Simulation summary

| compound | space group | case | experimental value | theory | computed band-gap energy [eV] |
|---|---|---|---|---|---|
| zinc-blende magnesium selenide | F$\bar{4}$3m | (001) biaxial strain, ε$_∥$ = +3%, ε$_⊥$ = 0 | unstrained MgSe (zinc blende, F-43m): band gap 4.05 eV (300 K) | DFT (LDA) | 2.24 |
| Bi$_2$OS$_2$ | P4/nmm | - | optical gap 0.99 eV (from a Tauc plot that assumes a direct transition, at an unstated temperature, by diffuse reflectance, on a powder) | HSE06+D3 | 1.21 |
| Ni$_4$PtFeMn$_4$ | - | thin (110)-oriented layer, thickness: approx. 9 Å, indexing: ordered cell, substitution: Pd for outermost Mn | - | DFT-HSE06 | 0.00 |
| (0 1 0) W$_2$Si surface | Fddd | 8.4 Å slab | - | HISS | 0.00 |